DFT results

amorphous HfO₂-TiO₂ (46 mol% TiO₂, balance HfO₂); r²SCAN+rVV10 (remark: a learned potential made the glass); Cahill-Pohl minimum thermal conductivity at 300 K 0.99 W/(m K); Cahill-Pohl minimum thermal conductivity at high temperature 1.1 W/(m K); longitudinal speed of sound 5.14 km/s; transverse speed of sound 2.64 km/s
GaIrCa₄ (C2/c); DFT (r2SCAN); width of hyperbolic range 0.00 eV; mean interband ε2 from 800 to 2500 nm 38
Ba2LiAg3In4 (P-4m2); DFT (LDA); calculated band gap 0.00 eV
Ba2AsP (Cm); r²SCAN+rVV10; volume 31.8 Å³/atom
V₂OH₂F₂ (C2/c), shear strain of +3.6% between the [010] and [001] directions; DFT (LDA); largest spin moment on one atom 1.834 μB
Be₂HgSe₃ (Cc); DFT (r2SCAN); free path beyond which half of the heat is carried at 300 K by the Boltzmann equation in r2SCAN 150.8 nm; mean lattice thermal conductivity with one isotope of each element at 300 K by the Boltzmann equation in r2SCAN 3.20 W/(m K); share of the heat-carrying phonons' scattering that is by four-phonon collisions at 300 K by the Boltzmann equation in r2SCAN 16.3 %
MgGaSiAs3 (Cc); r²SCAN+rVV10; formation energy -0.40 eV/atom
Mo₂TaTi₆ (C2/m); DFT (r2SCAN); net magnetic moment 0.00 μB/atom
Y₂C electride (R3̄m), neutral O interstitial (Oᵢ), supercell size: 36 atoms; hybrid DFT (HSE06); density of states within about 0.4 eV of the Fermi level 0.481 states/eV per atom
Mn₅CrNb₂B₂ (P4/mbm); DFT (r2SCAN); log moment slope with log volume 2.70; hydrostatic bulk modulus 132 GPa
hexagonal close-packed Al; optB88-vdW; density of states within about 0.4 eV of the Fermi level 0.397 states/eV per atom
Ba2YZrO6 (C2/m), -1.2% biaxial strain in the (001) plane; DFT (r2SCAN); lowest optical phonon at the zone centre (negative if imaginary) 56.21 cm⁻¹
Ba₂PF (P3m1); r²SCAN+rVV10; mean Bader charge (Ba) 1.37 e; mean Bader charge (P) -1.84 e; mean Bader charge (F) -0.90 e
CuCs₂AsO₄ (P2₁/m); DFT (r2SCAN); nearest neighbours (As–O) 1.68 Å; nearest neighbours (Cu–O) 1.82 Å; nearest neighbours (Cs–O) 3.01 Å
Nb₄CuC₂S₄ (P3m1); r²SCAN+rVV10; formation energy -0.95 eV/atom
CsK2Cu2F7 (I4/mmm); r²SCAN+U; electrons per atom (filled shells, Cs 5p) 5.9; band centre from the valence band top (filled shells, Cs 5p) -5.51 eV; electrons per atom (filled shells, K 3p) 6.0; band centre from the valence band top (filled shells, K 3p) -11.33 eV; electrons per atom (filled shells, Cu 3d) 9.1; band centre from the valence band top (filled shells, Cu 3d) -3.55 eV
BeZnPb2As4 (I-42m); DFT (PBEsol) (remark: metallic, and in good metals electrons carry most of the heat; the lattice part leaves out scattering by electrons, so may be too high); lowest optical phonon at the zone centre (negative if imaginary) 52.67 cm⁻¹; mean lattice thermal conductivity at 300 K 11.02 W/(m K); lattice thermal conductivity across the c axis at 300 K 11.89 W/(m K); lattice thermal conductivity along the c axis at 300 K 9.272 W/(m K); mean lattice thermal conductivity at 300 K with a single isotope of each element 11.13 W/(m K)
amorphous Al₀.₇Nd₀.₃O₁.₅ gate dielectric on monolayer WS₂; r²SCAN with hybrid band edges (remark: a learned potential made the glass; this method failed its lab check; 4f levels left out); electron barrier 2.487 eV; hole barrier 1.757 eV
AlInSb₂ (I4̄2d); r²SCAN+rVV10; rms displacement along one axis at 298 K (In) 0.119 Å; rms displacement along one axis at 298 K (Al) 0.111 Å; rms displacement along one axis at 298 K (Sb) 0.107 Å
SrLi₂PH (Cmcm); DFT (r2SCAN); nearest neighbours (Li–H) 1.92 Å; nearest neighbours (Li–P) 2.51 Å; nearest neighbours (Sr–H) 2.82 Å
NiRhCu4 (P4/mmm); r²SCAN with spin–orbit coupling; magnetic anisotropy constant 2.44 MJ/m³; magnetic anisotropy energy 1.1 meV per magnetic atom
SnCu (P6/mmm); DFT (PBEsol); volume 18.8 Å³/atom; vs lab value: SnCu (P63/mmc): volume 19.33 Å³/atom (diffraction)
Zn₈Ag₂Ir (Immm); DFT (r2SCAN); shear modulus 32.1 GPa; Young's modulus 87.8 GPa; Poisson ratio 0.37; density 9.45 g/cm³; hydrostatic bulk modulus 109 GPa; universal anisotropy index 1.8
ZnO (P6₃mc); DFT (r2SCAN) (remark: signs depend on the cell's orientation); Pockels coefficient (r33) 4.28 pm/V; Pockels coefficient (r13) -2.13 pm/V; Pockels coefficient (r51) -2.04 pm/V
amorphous In₀.₅₈Sn₀.₄₂O₁.₇₁; r²SCAN+rVV10 (remark: a learned potential made the glass); harmonic heat capacity (500 K) 0.424 J/(g K); harmonic heat capacity (600 K) 0.437 J/(g K)
Ir₄Ta₃LiSb₄ (I4̄2m), 121Sb Mössbauer resonance; DFT (r2SCAN); mean isomer shift against InSb 2.83 mm/s
CaTlKBr₆ (P3̄1c); r²SCAN+rVV10; energy above hull 24 meV/atom; cohesive energy 3.06 eV/atom; density 4.02 g/cm³; formation energy with spin-orbit coupling -1.447 eV/atom
Li2Nb2SeS3 (P3m1); hybrid DFT (HSE06); calculated band gap 1.09 eV
Ca₄GeSe₅ (I4); r²SCAN+rVV10; nearest neighbours (Ge–Se) 2.55 Å; nearest neighbours (Ca–Se) 2.93 Å
Rh₃Ac₄ (C2/m); DFT (r2SCAN); mean Bader basin volume (Ac) 31.8 Å³; mean Bader basin volume (Rh) 31.1 Å³
Zn₃Pd₂Hf₂ (C2/m); DFT (r2SCAN); nearest neighbours (Zn–Zn) 2.43 Å; nearest neighbours (Pd–Zn) 2.56 Å; nearest neighbours (Hf–Pd) 2.74 Å
Re₂N (P6₃/mmc); DFT (r2SCAN); permittivity at 633 nm (ε1) 9.2; permittivity at 633 nm (ε2) 24